Computed values

Sr2TiS8O28 in P21/c, No. 14
functional: HSE
computed least direct gap: 3.53 eV
computed band gap with spin-orbit coupling: 3.53 eV

CuFeF5 in P-1, No. 2
functional: HSE
computed least direct gap: 5.08 eV

Rb2TlBiO4 in I-4, No. 82
functional: HSE
computed least direct gap: 2.37 eV
computed band gap with spin-orbit coupling: 1.59 eV
computed least direct gap with spin-orbit coupling: 2.07 eV

Li2O2 in P42/mnm, No. 136
functional: HSE
computed least direct gap: 5.82 eV
computed band gap with spin-orbit coupling: 5.41 eV
experiment: Li2O2 (P63/mmc): optical gap = 3.0 eV (powder, 295 K, UV/Vis diffuse reflectance)

NaLi3NiTeO6 in C2, No. 5
functional: HSE
computed least direct gap: 4.40 eV
computed band gap with spin-orbit coupling: 4.33 eV

Sr2OIF in Cmme
functional: HSE
computed least direct gap: 4.26 eV
computed band gap with spin-orbit coupling: 4.22 eV
computed least direct gap with spin-orbit coupling: 4.22 eV

xenotime-type LuAsO4
functional: HSE
computed least direct gap: 6.03 eV
computed band gap with spin-orbit coupling: 6.03 eV
density: 6.86 g/cm³
energy above competing phases: -185 meV/atom

CsSb2F7 in C2/c, No. 15
functional: r²SCAN
computed least direct gap: 5.06 eV
computed band gap with spin-orbit coupling: 4.85 eV

Na3Bi2ScO6 in C2/m, No. 12
functional: HSE
computed least direct gap: 2.72 eV
computed band gap with spin-orbit coupling: 2.39 eV
computed least direct gap with spin-orbit coupling: 2.39 eV

Al2TeSe2 in Cc, No. 9
functional: HSE
computed least direct gap: 1.95 eV
computed band gap with spin-orbit coupling: 1.85 eV

AgFeSi2O6 in C2/c, No. 15
functional: HSE
computed least direct gap: 3.33 eV

Nb3SeI6Br in P3m1, No. 156
functional: HSE
computed least direct gap: 1.19 eV
computed band gap with spin-orbit coupling: 1.11 eV
computed least direct gap with spin-orbit coupling: 1.11 eV